DFT results

| Compound | Space group | System | Theory | Remark | Result | expt. |
|---|---|---|---|---|---|---|
| GaMgPd | No. 194 | - | r2SCAN, for the best-conducting or the mean polarisation | - | energy ħω_pl of the lowest plasma resonance (highest-conductivity or mean polarisation) 14.26 eV | - |
| KCuH2 | C2/c | - | AFQMC on cohesion (with the RPA's size correction) | - | AFQMC cohesive energy 2.46 eV atom⁻¹; fraction of the cohesive energy due to electron correlation 43 % | - |
| Ni3Bi4 | C2/m | (001) surface, 5.5 Å film | LDA | - | vacuum work function 4.1 eV | - |
| GeO₈Si₃ | No. 12 | - | PBEsol | - | total (electronic + ionic) dielectric constant 12 | - |
| In3TaS2 | P-6m2 | - | r2SCAN+rVV10 | - | volumetric mass density 7.36 g/cm^3; signed distance to the hull of all other phases (positive above) 16 meV/atom; cohesive energy per atom 4.40 eV atom⁻¹; density of states at the Fermi level 0.36 per eV per atom | - |
| AsFe₂P | No. 11 | - | r2SCAN | - | mean atomic volume 13 Å^3/atom | - |
| Cl₂KTl | No. 123 | - | r2SCAN+rVV10 | - | volumetric mass density 4.89 g/cm^3; signed distance to the hull of all other phases (positive above) 17 meV/atom; cohesive energy per atom 3.21 eV atom⁻¹ | - |
| AgNO₂ | No. 44 | 2D form, 3L | rev-vdW-DF2 | - | cleavage energy Ecl 0.4 J m-2 | - |
| Bi₂IInS₄ | No. 12 | - | r2SCAN+rVV10 | - | total (electronic + ionic) dielectric constant 34 | - |
| zincblende CdS | - | (111) biaxial strain, ε = -2.25% | HSE06@PBE | - | theoretical lowest direct bandgap 1.998 eV | unstrained CdS (sphalerite, F-43m): band gap 2.42 eV (298 K) |
| F₂FeI₂Na | No. 98 | - | r2SCAN+U | - | mean atomic volume 25 Å^3/atom | - |
| O₂SSc₂ | No. 194 | - | r2SCAN | - | mean atomic volume 14 Å^3/atom | volume 13.43 Å³/atom (diffraction) |
| cadmium–oxygen defect pair in the Ga₃₂In₄N₃₆ lattice | - | - | VASP (HSE06 on PBE+U geometries) | - | defect level above the VBM 0.1431 eV; emission energy 2.42 eV; Cn,rad 3.78 10⁻¹³ cm³/s | - |
| RbOsCl6 | C2/c | - | r2SCAN+rVV10 | - | largest atom-resolved magnetic moment 1.61 Bohr magnetons; μ0M 0.00 T; magnetic energy difference ΔE = E_other − EFM (lowest-energy other order) -20 meV per magnetic atom | - |
| Cd₂P₂Sr | No. 12 | - | PBEsol | - | bulk elastic modulus 61 GPa | - |
| AlGa₂N₃ | No. 156 | (0001) biaxial strain, ε = -1% | PET-OMAD-S (machine-learned potential) | - | strain energy per atom 3.049 meV/atom; direction-averaged in-plane stress σip (positive for tension) -4.478 GPa | - |
| Br₄OOsTl | No. 12 | - | vdW-DF3-opt2 | - | volumetric mass density 7.08 g/cm^3; signed distance to the hull of all other phases (positive above) -39 meV/atom; density of states at the Fermi level 0.46 per eV per atom | - |
| rhombohedral CuO₂Sc | - | - | PBEsol | doubtful | directional harmonic mean hole mass ⟨1/mh*⟩⁻¹ 0.876 m_0 | - |
| As₂CoNi | No. 164 | - | r2SCAN | - | formation energy from the elements -0.2 eV atom⁻¹ | - |
| Nb₂O₆Pb | No. 162 | - | PBEsol | - | formation energy from the elements -2.5 eV atom⁻¹ | - |
| AlScTe | No. 129 | - | r2SCAN+rVV10 | - | hyperbolic bandwidth 0.00 eV; chroma C* 5; perceptual lightness L* 70; a* (CIE 1976 L*a*b*) 0.00; CIE 1976 colour parameter b* -5; minimum ħω_p over polarizations 3.12 eV | - |
| MoSe₄W | No. 59 | 2D form, 2L | PET-MAD-S 1.6+D3(BJ) (machine-learned potential) | - | cleavage energy Ecl 0.5 J m-2 | - |
| BaHg | Pm-3m | - | PBEsol | - | mean density of states in a window of roughly ±0.2 eV centred on EF 0.696 states/eV per atom; mean magnitude of the group velocity on the Fermi surface 6.747 10⁵ m/s; polycrystalline shear modulus in the Voigt-Reuss-Hill approximation 16.55 GPa; Hill-averaged Young's modulus 41.69 GPa; elastic stiffness c11 46.80 GPa; elastic stiffness c12 19.89 GPa | - |
| N₂ScY | No. 160 | - | PET-OMat-S+D3(BJ) (machine-learned potential) | - | mean atomic volume 16 Å^3/atom | - |
| FI₃Th | No. 12 | - | r2SCAN+rVV10 | - | volumetric mass density 6.43 g/cm^3; signed distance to the hull of all other phases (positive above) -12 meV/atom; cohesive energy per atom 4.49 eV atom⁻¹ | - |
| B₄Ru₂TaV₃ | No. 38 | nonmagnetic calculation | r2SCAN | - | volumetric mass density 9.20 g/cm^3; cohesive energy per atom 6.59 eV atom⁻¹; density of states at the Fermi level 0.846 per eV per atom | - |
| cubic inverse perovskite Ba₃NSb | - | - | r2SCAN+rVV10 | - | volumetric mass density 5.53 g/cm^3; signed distance to the hull of all other phases (positive above) 63 meV/atom; cohesive energy per atom 3.92 eV atom⁻¹ | - |
| GaN₂Sc | No. 160 | - | PBE | - | directional harmonic mean hole mass ⟨1/mh*⟩⁻¹ 0.832 m_0 | - |
| SrCoH3 | Pm-3m | - | r2SCAN | - | volumetric mass density 4.94 g/cm^3; signed distance to the hull of all other phases (positive above) 44 meV/atom; cohesive energy per atom 3.17 eV atom⁻¹ | - |
| HgMn₄Pb | No. 187 | - | MACE-MPA-0 (machine-learned potential) | not the ground state | lowest zone-centre optic mode frequency (negative when imaginary) -37.68 cm-1 | - |
| chalcopyrite AsGa₂P | - | - | HSE06 | - | theoretical Eg^dir 2.06 eV | GaP0.5As0.5 (alloy, F-43m): smallest direct gap 2.04 eV (polycrystal, 1e+17 carriers per cm³, 300 K, electroreflectance) |
| GeSSe₅Sn₂ | No. 8 | - | r2SCAN | doubtful: it includes the strain energy of another functional's geometry | formation energy from the elements -0.3 eV atom⁻¹ | - |